{"compound": "Mg2Hf3Ta2N8H2", "space_group": "R-3m", "method": "r²SCAN+rVV10, at 300 K with vibrations", "r2SCAN volume at 300 K including vibrational effects [Å³ per atom]": 10.48}
{"compound": "thorium(IV) nitride", "space_group": "R-3m", "method": "r²SCAN, at 300 K with vibrations", "r2SCAN volume at 300 K including vibrational effects [Å³ per atom]": 17.15, "experiment": "volume = 16.94 Å³/atom (diffraction)"}